Simulation summary

PaUPt₂ [#216] was studied in r2SCAN meta-GGA, where its formation energy per atom equals -0.87 eV atom⁻¹. YAu₂Sn [#225] was studied in GGA-PBEsol, where its formation energy per atom equals -0.73 eV atom⁻¹. Within r2SCAN meta-GGA, Cs₂Al₂As₂O₇ [#164] is found to have a formation energy per atom of -2.24 eV atom⁻¹. Within r²SCAN+U, BeFe₂SCl₄ [#141] is found to have a formation energy per atom of -1.07 eV atom⁻¹. NaTi₂SbO₆ [#99] was studied in r²SCAN+U, where its formation energy per atom equals -2.63 eV atom⁻¹. B2 RuGa was studied in r2SCAN meta-GGA, where its formation energy per atom equals -0.33 eV atom⁻¹. Experiment gives it a formation enthalpy of -70.8 kJ/mol (powder, high-temperature direct synthesis calorimetry). Within r²SCAN+U, Co₃O(HPO₄)(PO₄)(OH) [#1] is found to have a formation energy per atom of -1.72 eV atom⁻¹. Within r²SCAN+U, CoRuCl₆ [#148] is found to have a formation energy per atom of -0.77 eV atom⁻¹.